First-principles data

β-PtBr2 was studied in r2SCAN+rVV10, where its volume per atom equals 27.0 A^3/atom.
As measured, Hg3Cs2S4 (Ibam) has a volume of 29.19 Å³/atom (293 K, diffraction). Within r2SCAN+rVV10, Hg3Cs2S4 [Ibam, #72] is found to have a volume per atom of 29.0 A^3/atom.
As measured, K (Im-3m) at ambient pressure has a volume of 75.62 Å³/atom (diffraction). bcc K (at 1 GPa) was studied in PBE+D3(BJ), where its volume per atom equals 57.9 A^3/atom.
AlFe2Mn2B4 [Immm, #71] was studied in r2SCAN meta-GGA, where its volume per atom equals 8.7 A^3/atom.
Within DFT (PBEsol), wolframite-type TaScO4 [P2/c, #13] is found to have a volume per atom of 11.6 A^3/atom.
Within r2SCAN meta-GGA, ThRbTeF3 [P3m1, #156] is found to have a volume per atom of 21.8 A^3/atom.
Within PET-MAD-S 1.6 (machine-learned potential), Nb2ZrHfN4 [P-6m2, #187] is found to have a volume per atom of 11.2 A^3/atom.
As measured, CrAg2O4 (Pnma) has a volume of 13.99 Å³/atom (diffraction). Within r2SCAN+U, CrAg2O4 [Fd-3m, #227] is found to have a volume per atom of 13.0 A^3/atom.
Within r2SCAN+rVV10, PbGa2Rh3 [P6/mmm, #191] is found to have a volume per atom of 17.5 A^3/atom.
Zr2RuSi [P63/mmc] was studied in DFT (PBEsol), where its volume per atom equals 18.3 A^3/atom.
Within r2SCAN+rVV10, SrS3 [P-42_1m, #113] is found to have a volume per atom of 22.1 A^3/atom.
In the lab, GdCsS2 (P63/mmc) shows a volume of 29.35 Å³/atom (293 K, diffraction). GdCsS2 [P6_3/mmc, #194] was studied in DFT (PBE), where its volume per atom equals 30.1 A^3/atom.
Measurements on NaF (Fm-3m) at ambient pressure find a volume of 12.44 Å³/atom (303 K, diffraction). rock-salt NaF (at 6 GPa) was studied in DFT (PBEsol), where its volume per atom equals 11.3 A^3/atom.
Measurements on Li2O (Fm-3m) find a volume of 8.23 Å³/atom (diffraction). Li2O [P-62m] was studied in r2SCAN meta-GGA, where its volume per atom equals 7.5 A^3/atom.
In the lab, RuLu (Pm-3m) shows a volume of 18.45 Å³/atom (diffraction). RuLu [Pm-3m, #221] was studied in DFT (PBEsol), where its volume per atom equals 17.8 A^3/atom.
Within r2SCAN meta-GGA, BeRb2Te2 [Ibam, #72] is found to have a volume per atom of 36.4 A^3/atom.
Al2Zn4CaGe2 [P4/mmm, #123] was studied in r2SCAN meta-GGA, where its volume per atom equals 17.4 A^3/atom.
In experiments on Li2B2S5 (Cmcm), the volume is 19.45 Å³/atom (diffraction). Within r2SCAN meta-GGA, Li2B2S5 [Fmm2, #42] is found to have a volume per atom of 20.3 A^3/atom.
Within r2SCAN meta-GGA, AlMgCa [P-62m, #189] is found to have a volume per atom of 25.7 A^3/atom.
AlIrWTi [F-43m, #216] was studied in r2SCAN meta-GGA, where its volume per atom equals 14.7 A^3/atom.
Within r2SCAN meta-GGA, Pd6Sc2H [P4/mmm, #123] is found to have a volume per atom of 14.2 A^3/atom.
Nb4Ta2CN2 [C2, #5] (-1% uniaxial deformation along [001]) was studied in DFT (PBEsol), where its volume per atom equals 13.4 A^3/atom.
ThHSe [P4/nmm, #129] was studied in r2SCAN+rVV10, where its volume per atom equals 18.1 A^3/atom.
GaSb (+3% uniaxial deformation along [001]) was studied in DFT (PBEsol), where its volume per atom equals 28.8 A^3/atom.